First-principles data

Formula, Space group, Theory, Remark, Result, lab value
tetragonal AlV2O4 (aluminum vanadium oxide), #141, r²SCAN+U, -, maximum magnetic moment on an individual atom 1.82 μB; magnetisation μ_0M 0.00 T, -
monoclinic BaFeO4Si, #9, r²SCAN+U, -, maximum magnetic moment on an individual atom 3.28 μB; magnetisation μ_0M 0.00 T; ferromagnetic stabilization energy relative to the lowest competing magnetic order -1 meV per magnetic atom, -
Sr2MnFeO6, Fm-3m, r²SCAN+U, -, maximum magnetic moment on an individual atom 3.59 μB; magnetisation μ_0M 0.76 T; modulus of the electron spin polarization P(E_F) 22 %; ferromagnetic stabilization energy relative to the lowest competing magnetic order 38 meV per magnetic atom, -
monoclinic Co9P (cobalt phosphide), #12, r2SCAN meta-GGA, -, maximum magnetic moment on an individual atom 2.01 μB; magnetisation μ_0M 1.65 T; modulus of the electron spin polarization P(E_F) 61 %; ferromagnetic stabilization energy relative to the lowest competing magnetic order 35 meV per magnetic atom, -
Mg3Ni4O8, R-3m, r2SCAN meta-GGA, -, maximum magnetic moment on an individual atom 1.65 μB; magnetisation μ_0M 0.00 T; ferromagnetic stabilization energy relative to the lowest competing magnetic order -3 meV per magnetic atom, -
monoclinic LiCrV6O8 (lithium chromium vanadium oxide), #10, r²SCAN+U, -, maximum magnetic moment on an individual atom 2.43 μB; magnetisation μ_0M 0.23 T; ferromagnetic stabilization energy relative to the lowest competing magnetic order -362 meV per magnetic atom, -
U3Ir4Ge4, Immm, DFT (PBEsol), -, maximum magnetic moment on an individual atom 1.59 μB; magnetisation μ_0M 0.00 T; modulus of the electron spin polarization P(E_F) 0.0 %; ferromagnetic stabilization energy relative to the lowest competing magnetic order -10 meV per magnetic atom, -
tetragonal GdOSbZn, #129, r2SCAN meta-GGA, -, maximum magnetic moment on an individual atom 6.86 μB; magnetisation μ_0M 0.00 T; ferromagnetic stabilization energy relative to the lowest competing magnetic order -6 meV per magnetic atom, -
monoclinic Li3Fe2O8 (lithium iron oxide), #5, DFT (PBE), -, maximum magnetic moment on an individual atom 0.90 μB; magnetisation μ_0M 0.21 T; modulus of the electron spin polarization P(E_F) 100 %; ferromagnetic stabilization energy relative to the lowest competing magnetic order 3 meV per magnetic atom, -
Mn2CrHf2N5, C2/m, r2SCAN meta-GGA, -, maximum magnetic moment on an individual atom 3.91 μB; magnetisation μ_0M 0.00 T; ferromagnetic stabilization energy relative to the lowest competing magnetic order -28 meV per magnetic atom, -
monoclinic VCuZn2Ga2 intermetallic, #12, r2SCAN meta-GGA, -, maximum magnetic moment on an individual atom 2.03 μB; magnetisation μ_0M 0.31 T; modulus of the electron spin polarization P(E_F) 22 %; ferromagnetic stabilization energy relative to the lowest competing magnetic order 9 meV per magnetic atom, -
Na8Cr7WO16, P2/m, r²SCAN+U, -, maximum magnetic moment on an individual atom 2.45 μB; magnetisation μ_0M 0.00 T; ferromagnetic stabilization energy relative to the lowest competing magnetic order -59 meV per magnetic atom, -
Eu(N3)F, Cmcm, r2SCAN meta-GGA, -, maximum magnetic moment on an individual atom 6.67 μB; magnetisation μ_0M 1.01 T; ferromagnetic stabilization energy relative to the lowest competing magnetic order 1 meV per magnetic atom, -
Ti2OF4, Immm, r2SCAN meta-GGA, -, maximum magnetic moment on an individual atom 0.49 μB; magnetisation μ_0M 0.00 T; modulus of the electron spin polarization P(E_F) 0.0 %; ferromagnetic stabilization energy relative to the lowest competing magnetic order -29.7 meV per magnetic atom, -
orthorhombic CeRhSb (cerium rhodium antimonide), #62, r2SCAN meta-GGA, -, maximum magnetic moment on an individual atom 0.85 μB; magnetisation μ_0M 0.00 T; modulus of the electron spin polarization P(E_F) 0.0 %; ferromagnetic stabilization energy relative to the lowest competing magnetic order -8 meV per magnetic atom, -
NaLiFeO3, Fdd2, r²SCAN+U, -, maximum magnetic moment on an individual atom 3.28 μB; magnetisation μ_0M 0.00 T; ferromagnetic stabilization energy relative to the lowest competing magnetic order -19 meV per magnetic atom, -
L21 CoFe2Si, #225, r2SCAN meta-GGA, -, maximum magnetic moment on an individual atom 2.35 μB; magnetisation μ_0M 1.70 T; modulus of the electron spin polarization P(E_F) 51 %; ferromagnetic stabilization energy relative to the lowest competing magnetic order 118 meV per magnetic atom, "saturation moment per atom = 1.3 μB (polycrystal, 1.8 K, SQUID saturation magnetization)"
tetragonal YScSb (yttrium scandium antimonide), #129, r²SCAN+rVV10, the magnetic order is undecided, maximum magnetic moment on an individual atom 0.29 μB; magnetisation μ_0M 0.05 T; modulus of the electron spin polarization P(E_F) 24 %; ferromagnetic stabilization energy relative to the lowest competing magnetic order 1 meV per magnetic atom, -
monoclinic Cs2LiMnCl6 (cesium lithium manganese chloride), #12, r²SCAN+U+rVV10, the magnetic order is undecided, maximum magnetic moment on an individual atom 3.77 μB; magnetisation μ_0M 0.18 T; ferromagnetic stabilization energy relative to the lowest competing magnetic order 0.0 meV per magnetic atom, -
orthorhombic LiMoF4 (lithium molybdenum fluoride), #65, r²SCAN+U, the magnetic order is undecided, maximum magnetic moment on an individual atom 1.71 μB; magnetisation μ_0M 0.49 T; ferromagnetic stabilization energy relative to the lowest competing magnetic order 0.0 meV per magnetic atom, -
rhombohedral Fe2Ru2SbSnTi2, #166, r2SCAN meta-GGA, -, maximum magnetic moment on an individual atom 1.74 μB; magnetisation μ_0M 0.00 T; modulus of the electron spin polarization P(E_F) 0.0 %; ferromagnetic stabilization energy relative to the lowest competing magnetic order -43 meV per magnetic atom, -
orthorhombic Na3Ni2O6Sb, #70, r2SCAN meta-GGA, -, maximum magnetic moment on an individual atom 1.62 μB; magnetisation μ_0M 0.00 T; ferromagnetic stabilization energy relative to the lowest competing magnetic order -46 meV per magnetic atom, -
triclinic Fe2Ni3O12Te2, #1, r2SCAN meta-GGA, -, maximum magnetic moment on an individual atom 3.81 μB; magnetisation μ_0M 0.68 T; ferromagnetic stabilization energy relative to the lowest competing magnetic order -31.3 meV per magnetic atom, -
tetragonal ZrFeIr4 intermetallic, #139, r2SCAN meta-GGA, -, maximum magnetic moment on an individual atom 3.15 μB; magnetisation μ_0M 0.00 T; modulus of the electron spin polarization P(E_F) 0.0 %; ferromagnetic stabilization energy relative to the lowest competing magnetic order -88 meV per magnetic atom, -